At the r2SCAN level, a tetragonal FeLaCN(100) slab (space group P4/nmm, tetragonal) (5.4 Å slab) shows a DOS within ~0.2 eV of EF of 0.341 states/eV per atom, a spin polarisation near the Fermi level of 16.47 % and a largest atomic spin magnetic moment of 2.581 μ_B.
At the HSE06 level, tetragonal V₂CO (space group I4₁/amd, tetragonal) shows a DOS within ~0.2 eV of EF of 0.538 states/eV per atom.
At the PBEsol level, orthorhombic ZnLa₂Si (space group Pmc2₁, orthorhombic) shows a DOS within ~0.2 eV of EF of 1.079 states/eV per atom, a Voigt–Reuss–Hill shear modulus of 24.13 GPa, a Hill Young's modulus EH of 63.51 GPa, an isotropic Poisson ratio (VRH) of 0.316, a vL (polycrystal) of 3.842 km s⁻¹ and an aggregate shear-wave velocity VS of 1.992 km s⁻¹.
According to r2SCAN, SrLaZn2Sb2 (space group P-3m1) has a DOS within ~0.2 eV of EF of 0.496 states/eV per atom, a ħω_p (directional average) of 3.162 eV, an in-plane Drude plasma frequency of 3.082 eV, a mean ρ0 × λ over crystal directions of 23.59 10⁻¹⁶ Ω m² and a basal-plane resistivity scaling figure of merit (ρ0λ) of 25.76 10⁻¹⁶ Ω m².
According to HSE06, TaNb3C3 (space group R3m) has a DOS within ~0.2 eV of EF of 0.153 states/eV per atom.
According to LDA, tetragonal AuNi₂CuN (space group P4/mmm, tetragonal) has a DOS within ~0.2 eV of EF of 0.530 states/eV per atom.
At the v2-sregTM level, orthorhombic Hf₃B₄ (space group Immm, orthorhombic) (at 10 GPa) (remark: doubtful: the average over energy may be far from the value at the Fermi level itself, and can even change the other way) shows a DOS within ~0.2 eV of EF of 0.360 states/eV per atom.
At the PBEsol level, cubic Sr₂CoWO₆ (strontium cobalt tungstate) (space group Fm3̄m, cubic) (under biaxial strain of +1.6% in the (001) plane) shows a DOS within ~0.2 eV of EF of 0.427 states/eV per atom, a spin polarisation near the Fermi level of -96.72 %, a largest atomic spin magnetic moment of 2.592 μ_B, an E_strained − E_unstrained of 4.291 meV per atom and a half-trace of the in-plane stress tensor (compression negative) of 3.640 GPa. In experiments on unstrained Sr2CoWO6 (P21/c), the ordered moment is 2.35 μB (powder, for Co, 4 K, neutron diffraction).
According to vdW-DF-cx, tetragonal In₂Pt (space group I4/mcm, tetragonal) (in the unit cell of RhIn₂) (remark: doubtful) has a DOS within ~0.2 eV of EF of 0.479 states/eV per atom.
According to PBEsol, tetragonal Cd₂NF (space group I4₁/amd, tetragonal) has a DOS within ~0.2 eV of EF of 0.099 states/eV per atom.
At the LDA level, orthorhombic InNiCoSb (space group Pmma, orthorhombic) (under biaxial strain of +1.5% in the (100) plane) shows a DOS within ~0.2 eV of EF of 0.772 states/eV per atom, a spin polarisation near the Fermi level of -38.85 %, a largest atomic spin magnetic moment of 0.599 μ_B, an E_strained − E_unstrained of 1.396 meV per atom and a half-trace of the in-plane stress tensor (compression negative) of 1.238 GPa.
At the r2SCAN+SOC level, trigonal Pb₂Zr₃HfAs₂ (space group P3m1, trigonal) shows a DOS within ~0.2 eV of EF of 0.735 states/eV per atom.
At the r2SCAN+rVV10 level, monoclinic TaBaO₂ (space group C2/m, monoclinic) shows a DOS within ~0.2 eV of EF of 0.815 states/eV per atom and a mean carrier speed at the Fermi energy of 2.873 10⁵ m/s.
At the LDA level, tetragonal Ga₅CuY (space group P4/mmm, tetragonal) shows a DOS within ~0.2 eV of EF of 0.373 states/eV per atom.
At the r2SCAN level, monoclinic Ru₂O₃ (ruthenium(III) oxide) (space group C2/m, monoclinic) (in the unit cell of V₂O₃) shows a DOS within ~0.2 eV of EF of 0.470 states/eV per atom.
At the r2SCAN level, the (100) surface of Hf2Zr3Rh3 (space group Immm) (5.1 Å film) shows a DOS within ~0.2 eV of EF of 0.765 states/eV per atom.
At the optB88-vdW level, monoclinic Al₂W₃Mo₂Ta (space group C2, monoclinic) shows a DOS within ~0.2 eV of EF of 0.322 states/eV per atom.
At the r2SCAN level, orthorhombic ZrTi₃ (space group Cmmm, orthorhombic) shows a DOS within ~0.2 eV of EF of 1.621 states/eV per atom, a mean carrier speed at the Fermi energy of 3.292 10⁵ m/s, a ħω_p (directional average) of 5.324 eV and a mean ρ0 × λ over crystal directions of 6.488 10⁻¹⁶ Ω m².
At the r2SCAN level, CaF2-type nickel disilicide (under biaxial strain of +2% in the (001) plane) shows a DOS within ~0.2 eV of EF of 0.273 states/eV per atom, a mean carrier speed at the Fermi energy of 6.616 10⁵ m/s, a ħω_p (directional average) of 5.423 eV, an in-plane Drude plasma frequency of 5.559 eV, a Drude plasma energy ħω_p along the c axis of 5.141 eV and a mean ρ0 × λ over crystal directions of 13.83 10⁻¹⁶ Ω m². Experimentally, unstrained NiSi2 (Fm-3m) has a plasma energy of 4.6 eV (Drude fit to optical constants). Experimentally, unstrained NiSi2 (Fm-3m) has a plasma energy of 4.6 eV.
At the AM05 level, tetragonal AuMoNb₂ (space group P4/mmm, tetragonal) shows a DOS within ~0.2 eV of EF of 0.862 states/eV per atom and a mean carrier speed at the Fermi energy of 3.734 10⁵ m/s.
According to HSE06, K2Ag2CuPdS4 (space group Cm) (remark: doubtful: the cell's symmetry or starting geometry may have kept it from a lower structure) has a DOS within ~0.2 eV of EF of 0.234 states/eV per atom.
According to r2SCAN+rVV10, hexagonal ZnPd₂Zr (space group P6₃/mmc, hexagonal) has a DOS within ~0.2 eV of EF of 0.506 states/eV per atom.
At the r2SCAN+rVV10 level, InBi (space group P4/nmm) (+2% uniaxial strain along [110], other dimensions held) (remark: doubtful: the k-mesh, or the interpolation on it, may be too coarse) shows a DOS within ~0.2 eV of EF of 0.240 states/eV per atom and a mean carrier speed at the Fermi energy of 5.878 10⁵ m/s.
According to LDA, orthorhombic Sc₄P₃S (space group Cmmm, orthorhombic) (under biaxial strain of -0.8% in the (100) plane) has a DOS within ~0.2 eV of EF of 0.208 states/eV per atom, an E_strained − E_unstrained of 1.609 meV per atom and a half-trace of the in-plane stress tensor (compression negative) of -1.919 GPa.
According to PBEsol, orthorhombic SnIn₃Co₂Cu₂ (space group Pmm2, orthorhombic) has a DOS within ~0.2 eV of EF of 0.721 states/eV per atom, a spin polarisation near the Fermi level of -36.55 % and a largest atomic spin magnetic moment of 1.032 μ_B.
According to vdW-DF-C09, a tetragonal Cu₂PdHf₂(100) slab (space group P4/mbm, tetragonal) (3.4 Å slab) (remark: doubtful) has a DOS within ~0.2 eV of EF of 0.973 states/eV per atom.
According to HSE06, tetragonal Bi₃GaMn₂ (space group P4̄m2, tetragonal) has a DOS within ~0.2 eV of EF of 0.451 states/eV per atom, a spin polarisation near the Fermi level of -23.38 % and a largest atomic spin magnetic moment of 4.484 μ_B.
At the PBEsol level, the (110) surface of Ir3Rh5 (space group P4/mmm) (7.6 Å film) shows a DOS within ~0.2 eV of EF of 1.737 states/eV per atom.
At the r2SCAN+SOC level, hexagonal AlMo₄TiC₂ (space group P6̄m2, hexagonal) shows a DOS within ~0.2 eV of EF of 0.542 states/eV per atom.
At the PBEsol level, monoclinic LaMnO₃ (lanthanum manganite) (space group C2/m, monoclinic) (remark: not the ground state) shows a DOS within ~0.2 eV of EF of 0.131 states/eV per atom and a largest atomic spin magnetic moment of 3.015 μ_B. When LaMnO3 (Pnma) is measured, the ordered moment is 3.7 μB (for Mn).
At the r2SCAN+rVV10 level, hexagonal AuTa₄C₂As (space group P6̄m2, hexagonal) (remark: doubtful: the average over energy may be far from the value at the Fermi level itself, and can even change the other way) shows a DOS within ~0.2 eV of EF of 0.321 states/eV per atom.
At the PBEsol level, δ-Ni₃Nb (shear strain of +2.25% between the [010] and [100] directions) shows a DOS within ~0.2 eV of EF of 0.644 states/eV per atom, an E_strained − E_unstrained of 1.226 meV per atom and a tangential stress of 1.412 GPa.